Compound; Symmetry; Case; Method; Remark; Result; experiment
α-NiS; P63/mmc; -; r²SCAN; -; average volume per atom 13.2 Å³/atom; volume = 13.71 Å³/atom (300 K, diffraction)
Pb2MgMoO6; I4/m; -; PET-OMat-S (machine-learned potential); without LO-TO splitting; maximum zone-center phonon frequency (no LO-TO splitting) 747 cm-1; -
perovskite MnGeO3; -; -; r²SCAN; -; average volume per atom 9.6 Å³/atom; MnGeO3 (Pbca): volume = 12.20 Å³/atom (diffraction)
InSbSeTe2; R3m; ultrathin sheet, N = 3 layers; PBE+D3(BJ); -; cleavage energy 0.49 J m⁻²; -